{"formula": "uranium diantimonide", "sg": "No. 205", "xc": "PET-OMat-S (machine-learned potential)", "cell volume per atom [Å3/atom]": 34.3, "lab value": "USb2 (P4/nmm): volume = 26.59 Å³/atom (diffraction)"}
{"formula": "Ga2O3", "sg": "Ia-3", "xc": "DFT (r2SCAN)", "cell volume per atom [Å3/atom]": 9.9, "lab value": "Ga2O3 (C2/m): volume = 10.44 Å³/atom (273 K, diffraction)"}
{"formula": "TlAlMo2O8", "sg": "P-3m1", "xc": "DFT (PBEsol)", "cell volume per atom [Å3/atom]": 16.4}
{"formula": "ScH2I", "sg": "No. 54", "xc": "DFT (r2SCAN)", "cell volume per atom [Å3/atom]": 19.7}
{"formula": "Sc2SnN", "sg": "P-3m1", "xc": "DFT (r2SCAN)", "cell volume per atom [Å3/atom]": 17.1}
{"formula": "BiSbTe3", "sg": "No. 10", "xc": "r²SCAN+D3(BJ)", "cell volume per atom [Å3/atom]": 33.9}
{"formula": "Ni2In3", "sg": "No. 164", "case": "+1.2% uniaxial strain along [0001]", "xc": "DFT (r2SCAN)", "cell volume per atom [Å3/atom]": 17.8, "lab value": "unstrained Ni2In3 (P-3m1): volume = 17.65 Å³/atom (diffraction)"}
{"formula": "HfPdNiGa", "sg": "No. 216", "xc": "DFT (PBEsol)", "cell volume per atom [Å3/atom]": 14.8}
{"formula": "Pd2CuIn", "sg": "No. 123", "case": "-2% biaxial strain in the (110) plane", "xc": "DFT (PBEsol)", "cell volume per atom [Å3/atom]": 14.7}
{"formula": "PbBeGeO4", "sg": "No. 8", "xc": "DFT (r2SCAN)", "cell volume per atom [Å3/atom]": 13.5}
{"formula": "In3GaP3Sb", "sg": "R3m", "case": "+1.5% uniaxial strain along [1-100]", "xc": "PET-OMat-S (machine-learned potential)", "cell volume per atom [Å3/atom]": 27.5}
{"formula": "silver metaborate", "sg": "No. 12", "xc": "DFT (r2SCAN)", "cell volume per atom [Å3/atom]": 12.3}
{"formula": "hafnium diantimonide", "sg": "No. 129", "xc": "MS-B86bl", "cell volume per atom [Å3/atom]": 23.8, "lab value": "HfSb2 (Pnnm): volume = 24.00 Å³/atom (diffraction)"}
{"formula": "V2MoSi", "sg": "No. 40", "xc": "HSEsol", "cell volume per atom [Å3/atom]": 12.9}
{"formula": "SrCaGa2Sn2", "sg": "No. 194", "xc": "DFT (r2SCAN)", "cell volume per atom [Å3/atom]": 26.9}
{"formula": "CsLa3SnTe3", "sg": "No. 10", "xc": "r²SCAN+rVV10", "cell volume per atom [Å3/atom]": 38.6}
{"formula": "RbLiUTe3", "sg": "No. 11", "xc": "r²SCAN+rVV10", "cell volume per atom [Å3/atom]": 35.9}
{"formula": "La5NSe4", "sg": "I4/mmm", "xc": "r²SCAN+rVV10", "cell volume per atom [Å3/atom]": 26.4}
{"formula": "Li2PbCdBr6", "sg": "No. 146", "xc": "r²SCAN+rVV10", "cell volume per atom [Å3/atom]": 27.2}
{"formula": "Zr3Ir6Fe2Co", "sg": "No. 12", "xc": "BEEF-vdW", "cell volume per atom [Å3/atom]": 15.3}
{"formula": "TiV3B4", "sg": "No. 25", "xc": "DFT (PBEsol)", "cell volume per atom [Å3/atom]": 9.2}
{"formula": "ScPdAg", "sg": "Cmcm", "xc": "DFT (PBEsol)", "cell volume per atom [Å3/atom]": 17.0}
{"formula": "HgInTe2", "sg": "R-3m", "xc": "r²SCAN+rVV10", "cell volume per atom [Å3/atom]": 28.5}
{"formula": "hydrogen fluoride", "sg": "No. 225", "case": "at 1.5 GPa", "xc": "r²SCAN+rVV10", "cell volume per atom [Å3/atom]": 5.0}
{"formula": "Ni5Pt6Zn", "sg": "No. 71", "xc": "DFT (r2SCAN)", "cell volume per atom [Å3/atom]": 13.3}
{"formula": "Sc6CoGa5", "sg": "No. 65", "xc": "DFT (r2SCAN)", "cell volume per atom [Å3/atom]": 18.2}
{"formula": "K2Yb2BiAs", "sg": "No. 99", "xc": "r²SCAN+rVV10", "cell volume per atom [Å3/atom]": 35.5}
{"formula": "hcp palladium", "sg": "No. 194", "xc": "DFT (PBEsol)", "cell volume per atom [Å3/atom]": 14.6, "lab value": "Pd (Fm-3m): volume = 14.75 Å³/atom (diffraction)"}
{"formula": "Sc2SbP", "sg": "R-3m", "xc": "DFT (r2SCAN)", "cell volume per atom [Å3/atom]": 21.9}
{"formula": "Sc6Nb2C7", "sg": "No. 212", "xc": "DFT (r2SCAN)", "cell volume per atom [Å3/atom]": 13.2}
{"formula": "PdNi2InSb", "sg": "No. 156", "case": "at 5 GPa", "xc": "MACE-MPA-0 (machine-learned potential)", "cell volume per atom [Å3/atom]": 16.2}
{"formula": "CuHg2GaS4", "sg": "No. 121", "xc": "DFT (PBEsol)", "cell volume per atom [Å3/atom]": 21.9}